When a neutral Y vacancy (site 2 of 2) in YIn3 in C2/m (36-atom cell) is calculated with HSE06, the density of states within about 0.4 eV of the Fermi energy is 0.385 states/eV per atom. When Sr4PdCuZn2 in P-62m is calculated with r2SCAN (remark: doubtful), the density of states within about 0.4 eV of the Fermi energy is 0.691 states/eV per atom and the energy relative to the ordered P-6m2 structure is 0.845 meV/atom. We ran r2SCAN on a neutral vacant rhodium site (Vac(Rh)) in AuInRh2 in #123 (calculated in a cell of 32 atoms) and found that its density of states within about 0.4 eV of the Fermi energy is 0.783 states/eV per atom. We ran rMS-RPBEl on CMo3N3Ta in #156 and found that its density of states within about 0.4 eV of the Fermi energy is 0.327 states/eV per atom. When Ba3Bi2O7 in #139 is calculated with mBEEF, the density of states within about 0.4 eV of the Fermi energy is 0.132 states/eV per atom. We ran OFR2 on sodium replacing niobium (Na(Nb)) (site 1 of 3) in BaNb7O9 in #123 (1 out of 14) and found that its density of states within about 0.4 eV of the Fermi energy is 0.229 states/eV per atom. When Ge8Mg3Zn in #166 is calculated with HSE06, the density of states within about 0.4 eV of the Fermi energy is 0.194 states/eV per atom. We ran PBEsol on CHf6N5 in #65 and found that its density of states within about 0.4 eV of the Fermi energy is 0.262 states/eV per atom, its Voigt–Reuss–Hill shear modulus is 176.3 GPa, its isotropic Young's modulus in the Voigt–Reuss–Hill (VRH) scheme is 436.9 GPa, its isotropic Poisson ratio (VRH) is 0.239, its polycrystalline longitudinal elastic wave velocity vl is 6.099 km/s and its polycrystalline transverse sound velocity is 3.572 km/s. We ran r2SCAN on W2MoCrN4 in P-62m (remark: doubtful) and found that its density of states within about 0.4 eV of the Fermi energy is 0.414 states/eV per atom, its spin polarisation in the vicinity of the Fermi level is 31.52 %, its largest single-site spin moment (m_max) is 1.887 μB and its energy relative to the ordered P-6m2 structure is -36.73 meV/atom. When a neutral H interstitial in Ga5AlSn in P4/mmm (28-atom cell) is calculated with HSE06, the density of states within about 0.4 eV of the Fermi energy is 0.315 states/eV per atom. When AuHgSc in #189 is calculated with PBEsol, the density of states within about 0.4 eV of the Fermi energy is 0.668 states/eV per atom, the Voigt–Reuss–Hill shear modulus is 31.09 GPa, the isotropic Young's modulus in the Voigt–Reuss–Hill (VRH) scheme is 84.82 GPa, the c11 is 174.9 GPa, the c12 is 107.5 GPa and the c13 is 87.81 GPa. When NbS4Ta in #164 (+1% (0001) biaxial strain) is calculated with LDA, the density of states within about 0.4 eV of the Fermi energy is 0.702 states/eV per atom. When GeLa4PTe2 in #10 is calculated with TM, the density of states within about 0.4 eV of the Fermi energy is 0.335 states/eV per atom. We ran r2SCAN-L on lead replacing tin (Pb(Sn)) (8-fold site) in AgLa2Rh4Sn3 in #21 (1 out of 9) and found that its density of states within about 0.4 eV of the Fermi energy is 0.580 states/eV per atom. We ran PBEsol on hexagonal Ge3Mn5 (-2.4% (0001) biaxial strain) and found that its density of states within about 0.4 eV of the Fermi energy is 0.890 states/eV per atom, its spin polarisation in the vicinity of the Fermi level is -4.86 %, its largest single-site spin moment (m_max) is 2.722 μB, its strain energy per atom is 20.17 meV/atom and its average in-plane stress (tensile positive) is -10.11 GPa. In experiments on Ge3Mn5 (P63/mcm), the ordered moment is 3.32 μB (for Mn, roughly, the larger of two Mn sites, at 5 K, by neutron diffraction, on a powder). We ran HSE12s on Heusler Co2ScSn and found that its density of states within about 0.4 eV of the Fermi energy is 0.392 states/eV per atom, its spin polarisation in the vicinity of the Fermi level is -54.26 % and its largest single-site spin moment (m_max) is 1.825 μB. As measured, Co2ScSn (Fm-3m) has an ordered moment of 0.55 μB (for Co, magnetization at 5 K).